Simulation summary

Calculations on chalcopyrite copper indium sulfide with r²SCAN yield an electron effective mass m* of 0.11 m₀. In experiments on CuInS2 (I-42d), the electron mass is 0.16 m_e.
With r²SCAN, we obtain for Ir9 Si1 (P4/m, no. 83) a net spin moment of 0.00 μB per atom.
With r2SCAN+rVV10, from the optical spectrum, we obtain for Mg1 Na3 P1 (P4/nmm, no. 129) a conduction-electron plasma energy of 3.18 eV.
Calculations on Ag1 Br4 Li3 (Pm-3m, no. 221) with PBEsol yield a VRH shear modulus G of 15.49 GPa, an E_Hill of 40.57 GPa, a mixing enthalpy with respect to Fm-3m AgBr and Fm-3m LiBr of 12.97 meV per atom, an isotropic Poisson ratio (VRH) of 0.309, a speed of sound (longitudinal, polycrystalline) of 3.575 km/s and a transverse elastic wave velocity in the polycrystal of 1.878 km/s.
With PBEsol, we obtain for rock-salt barium telluride (P = 1 GPa) an isotropic Poisson ratio (VRH) of 0.281, a speed of sound (longitudinal, polycrystalline) of 3.378 km/s, a transverse elastic wave velocity in the polycrystal of 1.863 km/s and a Debye temperature Θ_D from the average sound velocity of 179.6 K.
With rSCAN, we obtain for ordered Si0.5Ge2.5N4 (Pm, no. 6) a calculated E_g (direct) of 2.635 eV.
With r²SCAN, we obtain for F4 Li2 Pb1 (I-42m, no. 121) a volumetric mass density of 5.13 g/cm^3 and a cohesive energy (E_coh) of 4.03 eV atom⁻¹.
With r²SCAN, we obtain for VMo2C2 (Pbcn) an average volume per atom of 11.1 Å³ per atom.
Calculations on As3 Na1 O12 Sn2 (R-3c, no. 167) with r2SCAN+rVV10 yield an E_f of -1.63 eV atom⁻¹.
Calculations on beta-rhenium dioxide with r²SCAN yield a volumetric mass density of 11.61 g/cm^3, a ΔE vs. competing phases of -76 meV per atom and a cohesive energy (E_coh) of 6.05 eV atom⁻¹. As measured, it has a density of 11.4 g/cm³ (orthorhombic, 298 K).
With HSE06 with spin-orbit coupling where it matters, we obtain for H1 Sc1 Se1 (P-6m2, no. 187) an electron effective mass m* of 0.89 m₀.
Calculations on Cs3 F9 Ho2 (P6_3/mmc, no. 194) with HSE06 yield a volumetric mass density of 4.38 g/cm^3 and a ΔE vs. competing phases of 109 meV per atom.
With HSE06, we obtain for a sheet of Hf2SnS6 a calculated E_g (direct) of 2.467 eV.
With DD-RSH-CAM with spin-orbit coupling, we obtain for As3 Ca2 Cu1 Zn2 (P6_3/mmc, no. 194) a calculated DD-RSH-CAM E_g(min. direct) − E_g(fundamental) of 0.02 eV.
With r2SCAN+rVV10, we obtain for IrI2Cl (P-1) a volumetric mass density of 6.81 g/cm^3, a ΔE vs. competing phases of 11 meV per atom and a cohesive energy (E_coh) of 3.33 eV atom⁻¹.
Calculations on Rb2CuAuBr6 (P21/c) with HSEsol yield a net spin moment of 0.00 μB per atom.
With PBE, we obtain for NbC (P-6m2) an average volume per atom of 11.6 Å³ per atom. As measured, NbC (Fm-3m) has a volume of 11.16 Å³/atom (diffraction).
With HSE06, we obtain for Cs1 F4 Lu1 (P4/mbm, no. 127) a calculated E_g (direct) of 8.00 eV.
With HSE06@PBE, we obtain for a freestanding sheet of germanium selenide (GeSe) a CBM depth below vacuum of 3.06 eV.
With r2SCAN+rVV10, we obtain for lead indium tantalate (Pb2InTaO6) (P4/mmm, no. 123) a calculated E_g (direct) of 2.733 eV.
With PBEsol, we obtain for beryllium tungstate (BeWO4) (F-43m, no. 216) an electron effective mass m* of 2.90 m₀.
Calculations on cubic titanium disulfide (Fd-3m, no. 227) with r2SCAN+D4 yield a calculated band gap E_g of 0.00 eV. Measurements on TiS2 (P-3m1) find a band gap of 0.3 eV (give or take 0.1, an indirect gap, at an unstated temperature, by angle-resolved photoemission, on a nearly stoichiometric sample).
Calculations on CsNaI2 (P4/mmm) with LDA yield an average volume per atom of 44.3 Å³ per atom.
Calculations on a freestanding sheet of Hf1 S1 Se1 (P3m1, no. 156) (2-layer stack) with PBE (remark: doubtful: it includes the strain energy of another functional's geometry) yield a cleaving energy of -0.02 J m⁻².
Calculations on Br2 Cl3 Cs3 Rb2 (I4/mmm, no. 139) with r2SCAN+rVV10 yield an average volume per atom of 41.0 Å³ per atom.
Calculations on Fe2O3 (Pna21) with r2SCAN+U+rVV10 yield an E_f of -1.68 eV atom⁻¹. In experiments on Fe2O3 (Pna21), the formation enthalpy is -797.9 kJ/mol, or -1.654 eV/atom (acid solution calorimetry).
With LDA, we obtain for zinc-blende GaAs (F-43m) a directional harmonic mean hole mass ⟨1/m_h*⟩⁻¹ of 0.068 m₀. Measurements on it find a hole mass of 0.5 m_e (averaged).
With r²SCAN, we obtain for Bi1 F4 Tl1 (P4/mmm, no. 123) a net spin moment of 0.00 μB per atom.
With r²SCAN, we obtain for Co1 La1 Ni1 P2 (I-4m2, no. 119) an average volume per atom of 16.1 Å³ per atom.
Calculations on C2 K2 O6 Sn1 (R-3m, no. 166) with r2SCANh yield a calculated E_g (direct) of 3.78 eV and a volumetric mass density of 3.27 g/cm^3.
Calculations on rutile-type iridium oxide with LDA yield a D(E) averaged from about 0.2 eV below to about 0.2 eV above E_F of 0.452 states/eV per atom.
With DD-r2SCANH with spin-orbit coupling, we obtain for Rb3Ta2AsS11 (Cc) a calculated band gap E_g of 3.34 eV. Measurements on Rb3Ta2AsS11 (Cc) find an optical gap of 2.21 eV (powder, electronic absorption spectroscopy).